First-principles data

LuPaPt₂ (Pmc2₁, no. 26); r²SCAN; crystal density 15.45 g/cm³; E_compound − E_competing phases 18 meV per atom; atomization energy per atom 6.73 eV per atom; density of states at the Fermi energy 0.82 per eV per atom
LiCu₃VTe₄ (P-43m, no. 215); r²SCAN; crystal density 5.63 g/cm³; E_compound − E_competing phases 81 meV per atom; atomization energy per atom 3.37 eV per atom; density of states at the Fermi energy 0.28 per eV per atom
B2 MgLa (Pm-3m, no. 221), ε_[001] = -2%, uniaxial; GGA-PBEsol; crystal density 4.558 g/cm³; mean nearest-neighbor separation 3.381 angstrom; minimum distance from La to its nearest neighbors 3.381 angstrom; maximum distance from La to its first-shell neighbors 3.381 angstrom; mean lateral strain ε_lat 0.801 %
Ni₃Os₂Si₂O₁₂ (C2/m, no. 12); GGA-PBE; crystal density 7.32 g/cm³; E_compound − E_competing phases 232 meV per atom; atomization energy per atom 5.35 eV per atom; density of states at the Fermi energy 0.64 per eV per atom
Ba2AcBiO6 (Fm-3m); r²SCAN; crystal density 7.41 g/cm³; E_compound − E_competing phases 50 meV per atom; atomization energy per atom 5.20 eV per atom
SrPd2H2 (P6/mmm); r²SCAN; crystal density 7.08 g/cm³; atomization energy per atom 3.38 eV per atom; density of states at the Fermi energy 0.224 per eV per atom
AlRuO₄ (P2₁/c, no. 14); r²SCAN; crystal density 5.43 g/cm³; E_compound − E_competing phases 7 meV per atom; atomization energy per atom 5.53 eV per atom
Hf₆Zr₂C (Fm-3m, no. 225); r²SCAN; crystal density 11.33 g/cm³; atomization energy per atom 6.51 eV per atom; density of states at the Fermi energy 0.99 per eV per atom
Cs3InI4 (R3m); r²SCAN+rVV10; crystal density 4.68 g/cm³; E_compound − E_competing phases 25 meV per atom; atomization energy per atom 2.79 eV per atom
GdFeO3-type YTiO₃; r²SCAN; crystal density 5.33 g/cm³; E_compound − E_competing phases 22 meV per atom; atomization energy per atom 7.00 eV per atom
Ruddlesden-Popper Ba2PbO4 (I4/mmm); r²SCAN+rVV10; crystal density 7.39 g/cm³; E_compound − E_competing phases -27 meV per atom; atomization energy per atom 5.00 eV per atom; vs measured: density 7.34 g/cm³ (tetragonal)
ZrTaN₂ (P-6m2, no. 187); GGA-PBEsol; crystal density 11.30 g/cm³; mean nearest-neighbor separation 2.211 angstrom; unit-cell parameter a 3.036 angstrom; c lattice constant 5.525 angstrom; average distance from the Zr site to its 6 nearest neighbors 2.274 angstrom
Ba2SmNbO6 (Fm-3m); r²SCAN; crystal density 6.49 g/cm³; E_compound − E_competing phases 9 meV per atom; vs measured: density 6.666 g/cm³
LiNiMn₂O₆ (R3, no. 146); r²SCAN+U; crystal density 4.94 g/cm³
SrRuPbH6 (F-43m); r²SCAN; crystal density 6.22 g/cm³; E_compound − E_competing phases 35 meV per atom; atomization energy per atom 3.08 eV per atom
TlAsO3 (R-3); r²SCAN+rVV10; crystal density 6.99 g/cm³; E_compound − E_competing phases -28 meV per atom; atomization energy per atom 4.08 eV per atom
LaPd₂Bi₂ (P4/nmm, no. 129); r²SCAN; crystal density 10.26 g/cm³; E_compound − E_competing phases 73 meV per atom; atomization energy per atom 4.05 eV per atom; density of states at the Fermi energy 0.44 per eV per atom
trigonal Ge₂Sb₂Te₅; r²SCAN+D4; crystal density 6.31 g/cm³; E_compound − E_competing phases 13 meV per atom; vs measured: density 6.441 g/cm³ (trigonal, X-ray density)
padmaite (PdBiSe); GGA-PBEsol; crystal density 9.876 g/cm³; mean nearest-neighbor separation 2.641 angstrom; unit-cell parameter a 6.425 angstrom; average distance from the Pd site to its 6 nearest neighbors 2.666 angstrom; vs measured: density 9.86 g/cm³ (padmaite, calculated from X-ray cell), a = 6.432 Å
TiSiO₄ (Cmmm, no. 65); r²SCAN; crystal density 4.26 g/cm³; E_compound − E_competing phases 142 meV per atom; atomization energy per atom 6.48 eV per atom
ThTiCl₈ (C2, no. 5); r²SCAN+rVV10; crystal density 3.32 g/cm³; E_compound − E_competing phases 78 meV per atom; atomization energy per atom 4.34 eV per atom
Mn₄TaS₈ (C2/m, no. 12); r²SCAN; crystal density 4.34 g/cm³; E_compound − E_competing phases 90 meV per atom; atomization energy per atom 4.32 eV per atom; density of states at the Fermi energy 0.20 per eV per atom
CuAuI₂ (Pccm, no. 49); optB86b-vdW; crystal density 7.29 g/cm³; E_compound − E_competing phases 117 meV per atom
CaZnGe (P6₃/mmc, no. 194); r²SCAN; crystal density 4.56 g/cm³; E_compound − E_competing phases -85 meV per atom; density of states at the Fermi energy 0.10 per eV per atom
HgBr₂ (C2/m, no. 12); r²SCAN+rVV10; crystal density 6.32 g/cm³; atomization energy per atom 1.77 eV per atom; vs measured: HgBr2 (Cmc21): cohesive energy 1.57 eV per atom (heats of formation); HgBr2 (orthorhombic, Cmc21): density 6.053 g/cm³
Cr₇Se₉Cl₃ (P1, no. 1); r²SCAN; crystal density 4.75 g/cm³; E_compound − E_competing phases 30 meV per atom; atomization energy per atom 3.65 eV per atom
TiBeSi (P63/mmc); r²SCAN; crystal density 3.74 g/cm³; E_compound − E_competing phases 36 meV per atom; atomization energy per atom 4.94 eV per atom; density of states at the Fermi energy 0.24 per eV per atom
ZnHgS₂ (P-4m2, no. 115); GGA-PBEsol; crystal density 6.203 g/cm³; mean nearest-neighbor separation 2.385 angstrom; average distance d_avg from Zn to the 4 nearest atoms 2.336 angstrom; average distance d_avg from Hg to the 4 nearest atoms 2.532 angstrom
IrSiAs (Pmn2₁, no. 31); r²SCAN+rVV10; crystal density 10.11 g/cm³; E_compound − E_competing phases 80 meV per atom; atomization energy per atom 5.67 eV per atom
Ta₄SeS (P4mm, no. 99); rev-vdW-DF2; crystal density 12.91 g/cm³; E_compound − E_competing phases 24 meV per atom; density of states at the Fermi energy 0.60 per eV per atom
Cs5GeP3 (P-62m); r²SCAN+rVV10; crystal density 3.63 g/cm³; E_compound − E_competing phases 112 meV per atom; atomization energy per atom 2.49 eV per atom
AgCuSn (F-43m, no. 216); GGA-PBEsol; crystal density 8.594 g/cm³; mean nearest-neighbor separation 2.631 angstrom; unit-cell parameter a 6.075 angstrom; average distance from the Sn site to its 4 nearest neighbors 2.631 angstrom